| crystal | symmetry | system | experiment | functional | remark | result |
|---|---|---|---|---|---|---|
| NpPo | R-3m | - | - | r2SCAN+rVV10 | - | spectral position of the reflectivity minimum 430 nm; dip reflectivity R_dip 23 % |
| LaCu2 | P6/mmm | - | - | r2SCAN+D3 | - | formation energy -0.16 eV per atom |
| Ta2Cr | I4/mmm | - | - | r2SCAN meta-GGA | metallic, and in good metals electrons carry most of the heat | B/G ratio 2.93; longitudinal wave velocity 4.60 km s⁻¹; v_t 2.23 km s⁻¹; mean sound speed 2.50 km s⁻¹; Θ_D 297 K; minimum lattice contribution to the thermal conductivity 0.80 W/(m·K) |
| Au5InSb2 | P2_1/m | - | - | r2SCAN meta-GGA | - | density of states at the Fermi level 0.29 per eV per atom |
| Hf2RuPdBi2 | I-42d | - | - | PET-MAD-S 1.6 (machine-learned potential) | - | compression modulus 127 GPa |
| CrMo2Se4S2 | Pc | at 600 K | - | r2SCAN+rVV10 | - | third-order force as a percentage of the second-order force for classical thermal displacements 18; percentage contribution of four-phonon processes to the scattering of heat-carrying phonons 5; percentage of lattice thermal conductivity from wave-like tunnelling 1 |
| Ca2PdInO6 | P2_1/c | - | - | HSE06 hybrid DFT | - | theoretical band gap in one spin channel 2.95 eV |
| Ca2Pt4CuSn3 | P-4m2 | - | - | r2SCAN meta-GGA | - | volume-normalised absorption cross-section of a small spherical particle in water over 400–700 nm 26 μm²/μm³; volume-normalised absorption cross-section of a small spherical particle in water over 700–1350 nm 5.5 μm²/μm³ |
| CrMoF6 (10-14) | R-3 | F termination above F and CrMoF2, from the bulk band edges | - | r2SCAN+U | - | surface IP 7.21 eV |
| LiMn8N12 | P-6m2 | double counting: following, bands: pbesol, kelvin: 600 | - | PBEsol+DMFT at 600 K | - | magnetic-ion contribution to the states at the poorer edge of the DMFT gap (0 if there is no gap or a wide band sets it) 0.00 %; mean long-time local moment on manganese in dynamical mean-field theory 0.60 μB |
| Y3AlN4 | Pmn2_1 | - | - | r2SCAN meta-GGA | - | formation energy -1.80 eV per atom |
| Sb2AsSe2 | C2/m | - | - | HSE06+D3(BJ) | - | theoretical E_g 0.28 eV |
| Cr2RhC | R3m | - | - | r2SCAN meta-GGA | - | principal component of the electric field gradient at the rhodium site -1.06 ×10²¹ V/m²; Rh quadrupolar asymmetry parameter η_Q 0.12; principal component of the electric field gradient at the carbon site 0.43 ×10²¹ V/m²; C quadrupolar asymmetry parameter η_Q 0.12 |
| RbGeBr3 | Pna2_1 | - | - | r2SCAN and r2SCAN+rVV10 | - | static dielectric constant 9.2 |
| MgPt2 | Fd-3m | - | - | WC | - | mean atomic volume 17.2 Å3/atom |
| ScNbO4 | Pnc2 | V_O, 4c (0.19, 0.21, 0.29) | - | r2SCAN with HSE06 band edges | further charges may be stable | (2+/1+) defect level above the top of the valence band 3.45 eV; (2+/1+) defect level below the bottom of the conduction band 1.47 eV; (1+/0) defect level above the top of the valence band 4.08 eV; (1+/0) defect level below the bottom of the conduction band 0.83 eV |
| Sr8ON4 | F-43m | - | - | r2SCAN+rVV10 | - | electron density-of-states effective mass 2.1 m0; effective density of states at the conduction band edge at 300 K 7.5e+19 cm^-3; energy difference between the first and second conduction bands 0.49 eV; valence-band hole effective mass 1.0 m0; m*_DOS,h 3.1 m0; 300 K effective density of valence-band states N_V 1.4e+20 cm^-3 |
| clinopyroxene MgGeO3 | C2/c | - | MgGeO3 (Pbca): optical gap = 5.68 eV (polycrystal, 295 K, diffuse reflectance) | HSE06 hybrid DFT | - | theoretical E_g 4.59 eV |
| LiRuO3 | C2/c | - | - | HSE06 hybrid DFT | - | theoretical E_g 2.29 eV |
| Pd(111)/CaF2(110) (fluorite type) interface | - | - | - | r2SCAN+rVV10 with HSE06 band edges | - | electron barrier height 5.21 eV |
| MgCdZn2O4 | I-4m2 | - | - | MACE-MPA-0 (machine-learned potential) | - | mean atomic volume 11.0 Å3/atom |
| BaNiSn2 | R-3m | - | - | r2SCAN meta-GGA | - | plasma frequency ω_p 4.04 eV; root mean square (RMS) electron velocity on the Fermi surface 6.54 ×10⁵ m/s; product of electrical resistivity ρ and carrier mean free path λ 20.2 ×10⁻¹⁶ Ω m²; ω_p,min 2.86 eV; Drude plasma energy (maximum over directions) 4.52 eV; best-axis ρλ 16.4 ×10⁻¹⁶ Ω m² |
| BaSrPb2Cd4O8 | I4/mmm | (103) surface | - | r2SCAN meta-GGA | perhaps lowered by a distortion | surface energy per unit area 0.19 J/m^2 |
| Zr2NiSi3 | P6_3/mmc | - | - | HSE06 hybrid DFT | - | compression modulus 171 GPa |
| ZnGaO(BO3) | Pnma | - | - | r2SCAN meta-GGA | - | mean atomic volume 9.5 Å3/atom |
| half-Heusler ZrPtSn | - | - | - | r2SCAN meta-GGA | without LO-TO splitting | highest Γ-point phonon frequency 191 cm^-1 |
| NaLiSi4N6 | P31 | - | - | r2SCAN meta-GGA | - | mean atomic volume 10.1 Å3/atom |
| Ca2PaN3 | Immm | - | - | r2SCAN meta-GGA | - | energy above the convex hull 20 meV/atom; atomisation energy per atom 5.81 eV per atom; calculated density 6.44 g cm⁻³; formation energy E_f calculated with spin–orbit coupling (SOC) -1.673 eV per atom |
| amorphous ZrSiO4 | - | - | - | r2SCAN meta-GGA | a learned potential made the glass | theoretical gap including band-tail states 4.33 eV |
| WZ GaAs | - | sheared by +6.75% between the [0001] and [11-20] axes | - | HISS | - | lowest Γ-point phonon frequency excluding acoustic modes (imaginary reported as negative) 65.77 cm^-1 |
| In2AlN2Sb | P-3m1 | - | - | SCAN | - | theoretical E_g 0.00 eV |
| Hg2NbBr5 | I4mm | - | - | r2SCAN+rVV10 | - | ρλ along the worst axis 101 ×10⁻¹⁶ Ω m² |